First-principles data

| Formula | Space group | Case | Method | Remark | Result | expt. |
|---|---|---|---|---|---|---|
| TaCrB4 | P6/mmm, no. 191 | - | r2SCAN | - | bandgap calculated with spin–orbit coupling (SOC) 0.00 eV | - |
| Rb3Nb2AsSe11 | Cc, no. 9 | - | r2SCAN+rVV10 | - | formation energy relative to the convex hull 0.0 meV/atom; E_coh 3.74 eV/atom; ρ 4.66 g cm⁻³ | - |
| CaBeSbH | P3m1, no. 156 | - | r2SCAN | - | effective mass of electrons 0.51 m₀ | - |
| RhPdPt4 | Fddd, no. 70 | - | r2SCAN | - | electronic DOS at the Fermi energy 1.43 per eV per atom | - |
| MnPd10 | C2/m | - | r2SCAN | - | volume dependence of the magnetic moment, ∂ln m/∂ln V 0.41; K 176 GPa | - |
| Co3Ga2Al | P4/mmm, no. 123 | - | r2SCAN | metallic, and in good metals electrons carry most of the heat | K/G 1.82; longitudinal sound velocity 6.25 km/s; transverse wave speed cT 3.52 km/s; mean sound speed 3.92 km/s; Debye temperature 516 K; minimal lattice thermal conductivity (k_min) 1.4 W m-1 K-1 | - |
| Ti2Zn3Ga3 | Pmmm, no. 47 | - | r2SCAN | - | orbital-resolved DOS at EF for Ti 3d (eV⁻¹ per Ti atom) 0.81; orbital-resolved DOS at EF for Zn 3d (eV⁻¹ per Zn atom) 0.010; orbital-resolved DOS at EF for Ga 4s (eV⁻¹ per Ga atom) 0.010; orbital-resolved DOS at EF for Ga 4p (eV⁻¹ per Ga atom) 0.12 | - |
| Tl3Y2PuTe6 | C2/m | - | r2SCAN+rVV10 | - | me*[010] 10 m₀; conduction-band effective mass along a 12 m₀ | - |
| TiMo4(0001) | R-3m, no. 166 | thickness t = 4.5 Å | PBEsol | - | workfunction 3.82 eV | - |
| B1 LiCl | - | - | r2SCAN | - | mean atomic volume 16.8 Å3/atom | volume = 17.00 Å³/atom (diffraction) |
| Rb2TiO3 | Cmce, no. 64 | - | HSE06 | - | formation enthalpy -2.47 eV/atom | - |
| KSmP2S6 | P2_1, no. 4 | - | r2SCAN | - | largest longitudinal component of the piezoelectric stress tensor in any direction 0.16 C/m2; largest longitudinal piezoelectric charge coefficient 5.5 pC/N; maximum shear piezoelectric response d_shear 9.4 pC/N; hydrostatic charge coefficient dh (absolute value) 4.9 pC/N; largest longitudinal open-circuit electric field per unit uniaxial stress 75.9 mV m/N; highest thickness coupling coefficient k_t² 0.9 % | - |
| RbTlTeSe4 | Cm, no. 8 | - | r2SCAN+rVV10 | - | Vzz(Rb) -2.27 ×10²¹ V/m²; rubidium electric field gradient (EFG) asymmetry parameter 0.49; abs(CQ) for Rb 7.34 MHz; maximum rubidium nuclear quadrupole resonance (NQR) frequency 3.81 MHz; Vzz(Tl) -7.21 ×10²¹ V/m²; thallium electric field gradient (EFG) asymmetry parameter 0.13 | - |
| Ge3Mo2O12 | P2/m, no. 10 | - | HSE06 | - | theoretical bandgap 2.61 eV | - |
| BaSrIn2Cl6 | R3, no. 146 | - | r2SCAN+rVV10 | - | conduction-band effective mass parallel to the ab plane 1.6 m₀; effective electron mass in the c direction 0.93 m₀ | - |
| HfTi2AlN | P4/mmm, no. 123 | - | r2SCAN | - | volume-normalized absorption cross section of a small nanosphere in water (400–700 nm) 11 μm²/μm³; volume-normalized absorption cross section of a small nanosphere in water (700–1350 nm) 5.7 μm²/μm³ | - |
| Pd3B (001)/Mo (110) interface | - | - | r2SCAN+rVV10 | - | work of separation 4.23 J/m2; shortest film–substrate distance 2.18 Å; V_CPD 0.309 eV | - |
| La4BiSb2As | P2/m, no. 10 | - | r2SCAN+rVV10 | - | volume-normalized absorption cross section of a small nanosphere in water (400–700 nm) 11 μm²/μm³; volume-normalized absorption cross section of a small nanosphere in water (700–1350 nm) 4.9 μm²/μm³ | - |
| HgCd2ZnS4 | Pmn2_1, no. 31 | - | r2SCAN | - | net magnetic moment μ 0.00 μB/atom | - |
| Zr2Sb | Pnma, no. 62 | - | r2SCAN | - | bandgap calculated with spin–orbit coupling (SOC) 0.00 eV | - |
| C15 LaIr2 | - | - | PBEsol with spin–orbit coupling | - | relative increase in electrical resistivity with temperature at room temperature 0.35 % per K; ρ(77 K) 23 uOhm cm; resistivity of a 8 nm nanowire along the most favorable of the three axes at room temperature 150 uOhm cm; 300 K current-weighted mean free path of conduction electrons 2.8 nm; Drude lifetime τD at room temperature 8.3 fs; Wiedemann–Franz estimate of κe at room temperature 6.3 W m-1 K-1 | - |
| YNiIn | P-62m, no. 189 | - | r2SCAN | - | modulus of rigidity 32.6 GPa; Young's modulus 87.6 GPa; Poisson's ratio ν 0.34; ρ 7.26 g cm⁻³; K 93.0 GPa; universal anisotropy index A^U 1.2 | - |
| CaAgSb | Pnma | Sn on Sb's site, in the growth that favours it most | r2SCAN with HSE06 band edges | - | formation energy with the Fermi level at midgap -0.10 eV | - |
| Na2CuCrF7(110) | Pnma, no. 62 | outermost layer half a plane of F, subsurface F, F, 2 F, 2 F, Na4Cu2Cr2, 2 F, 2 F, F, F, 2 F and F | r2SCAN+U | - | sphere-integrated magnetic moment of the topmost chromium atoms 2.39 μB; sphere-integrated magnetic moment of the topmost copper atoms 0.75 μB | - |